First-principles data

Formula	Space group	System	Functional	Volume [Å³/atom]	expt.
Ti$_3$Au$_2$NiInAl$_2$	No. 38	-	PBEsol	16.0	-
NiZrO3	R-3	+1.5% biaxial strain in the (10-10) plane	r2SCAN	11.5	-
RuAg	No. 221	-	r²SCAN+SOC	15.3	-
ordered Cd$_{0.75}$Zn$_{0.25}$Te	No. 8	-	MACE-MPA-0+D3(BJ) (machine-learned potential)	33.4	-
Ir2WTe6	P21/m	-	r²SCAN+rVV10	25.1	-
BeO	No. 136	+1.5% uniaxial strain along [100]	LDA	7.0	unstrained BeO (P42/mnm): volume = 6.97 Å³/atom (diffraction)
zincblende CoC	-	-	r²SCAN+rVV10	9.4	-
MgHg3Se3Te	Amm2	-	BLYP	33.3	-